{"formula": "GdRh2 (Fd-3m, powder)", "source": "experimental", "formation enthalpy [kJ/mol]": -196}
{"formula": "Ca2Fe2O5 (Pnma, 298 K)", "source": "experimental", "formation enthalpy [kJ/mol]": -2140}
{"formula": "Ag3AuSe2 (I4132, powder, 298.15 K)", "source": "experimental", "formation enthalpy [kJ/mol]": -77}
{"formula": "MnS2 (Pa-3, 298 K)", "source": "experimental", "formation enthalpy [kJ/mol]": -210}
{"formula": "Cu0.92Co2.07S4 (Fd-3m, 298.15 K)", "source": "experimental", "formation enthalpy [kJ/mol]": -344}
{"formula": "AsS (C2/c, at 298 K, by fluorine bomb calorimetry)", "source": "experimental", "formation enthalpy [kJ/mol]": -34}
{"formula": "CeO2 (Fm-3m)", "source": "experimental", "formation enthalpy [kJ/mol]": -1090}
{"formula": "As2O5 (P212121, 298 K)", "source": "experimental", "formation enthalpy [kJ/mol]": -920}